First-principles data

1. Ge5Si11 in P1, interstitial H, in the growth that favours it most: r2SCAN with HSE06 band edges ΔHf (EF = E_VBM + Eg/2) 2.18 eV
2. CaAgTaS4 in Cmcm: r2SCAN+rVV10 principal component of the electric field gradient at the tantalum site 5.56 ×10²¹ V/m², tantalum electric field gradient (EFG) asymmetry parameter 0.41, abs(CQ) for Ta 426 MHz, highest Ta NQR frequency 89.7 MHz
3. K2NiF4-type Ca2SiO4 in I4/mmm, tetragonal, Ca_i defect: r2SCAN with HSE06 band edges (remark: further charges may be stable) zero-phonon energy for hole capture at a centre of charge +1 5.16 eV, mean phonon energy ħω for hole capture at q = +1 62 meV, Eem (radiative h⁺ capture, initial charge +1) 3.82 eV
4. AuTiS2 in P6_3/mmc, hexagonal: r2SCAN meta-GGA magnetic moment per atom 0.0 μB/atom
5. anatase TiO2 in I41/amd, N on O's site: HSE06 hybrid DFT (remark: further charges may be stable) (-/2+) defect level above the top of the valence band 2.03 eV, (-/2+) defect level below the bottom of the conduction band 1.64 eV
6. hexagonal CrSi2: r2SCAN meta-GGA (remark: signs depend on the cell's orientation) electronic term of the EO tensor element r41 0.00 pm/V
7. MnNbF6 in P-1, (101) surface, ending in F over 2 F: r2SCAN+U E_surf 0.2 J m⁻²
8. Y4O4S3 in Amm2, orthorhombic, T/K = 600: r2SCAN meta-GGA cubic anharmonic force as a percentage of the harmonic force at classical thermal displacements 22, percent of heat-carrying phonon scattering due to four-phonon processes 9, wave-like tunneling share of κL in percent 11
9. Sr2Ta2O7 in Cmc2_1, orthorhombic, uniaxially strained by +0.75% along [010]: DFT (PBEsol) volume 14 Å^3/atom [observed: unstrained Sr2Ta2O7 (Cmc21): volume 13.84 Å³/atom (diffraction)]
10. LaCu2BiO2Se2 in P4mm, tetragonal, +1% (100) biaxial strain: r2SCAN+D3(BJ) strain-induced change in total energy 1.666 meV per atom, average in-plane stress (σxx + σyy)/2 (tensile > 0) 1.518 GPa
11. Sr2PdCuGa4 in Amm2, orthorhombic: r2SCAN meta-GGA Sr-4d N(EF) per eV per Sr atom 0.40, Pd-4d N(EF) per eV per Pd atom 0.20, Cu-3d N(EF) per eV per Cu atom 0.10, Ga-4s N(EF) per eV per Ga atom 0.059, Ga-4p N(EF) per eV per Ga atom 0.43
12. La3Pd4Ag2 in C2/m, monoclinic: r2SCAN meta-GGA mean Bader charge on lanthanum atoms 1.54 e, mean Bader charge on palladium atoms -0.94 e, mean Bader charge on silver atoms -0.43 e